Calculated properties

Ti2VCN2 [P3m1] was studied in LDA, where its density of states within about 0.2 eV of the Fermi level equals 0.444 states/eV per atom.
Within PBEsol, LiBaAs [P-6m2, hexagonal] is found to have a volume of 26 Å³/atom.
Within VASP (PBE+U), the Ca impurity in a 20 nm Ga17In19N36 layer is found to have a level above the valence edge of 0.4944 eV, a barrier to electron capture of 0.246 eV, a log10 of the SRH lifetime of -6.73 s and a log10 of the internal quantum efficiency at 10 A/cm² of 1.74 %.
Ca2SbN3 [C2/m, monoclinic] was studied in HSE06, where its calculated band gap equals 2.3 eV.
CuCoF6 [C2] was studied in r2SCAN+U, where its largest atomic moment equals 3.07 μB, its magnetisation equals 0.27 T and its lead of parallel spins over the best other order equals -150 meV per magnetic atom.
Within PBEsol, LiPtGa2 [Fm-3m, cubic] is found to have a bulk modulus of 119 GPa.
Within r2SCAN+rVV10, RbTl3SnTe4 [P-43n] is found to have a calculated band gap of 1.0 eV.
Within r2SCANh, Ag3PS4 [Pmn21, orthorhombic] is found to have a calculated band gap of 2.2 eV. In experiments on it, the band gap is 2.43 eV (powder, diffuse reflectance).